compound	space group	experiment	theory	formation energy [eV per atom]
orthorhombic KCaAs	No. 62	-	r2SCAN+rVV10	-1.04
tetragonal LuBiSc$_{2}$O$_{6}$	No. 123	-	MACE-MPA-0 (machine-learned potential)	-2.63
orthorhombic BaCa$_{7}$Br$_{8}$F$_{8}$	No. 35	-	vdW-DF3-opt2	-3.14
B11 TiAg	-	formation enthalpy -3.199 kJ/mol (powder, direct synthesis calorimetry)	DFT-r2SCAN	-0.05
orthorhombic La$_{2}$Be$_{2}$O$_{5}$	No. 46	-	DFT-r2SCAN	-3.21
monoclinic LiCaFeAs$_{2}$	No. 14	-	DFT-PBEsol	-0.64
YScInN3	Pmmm	-	DFT-PBEsol	-1.23
SrFeGaO4	P2/m	-	r2SCAN+U+rVV10	-2.21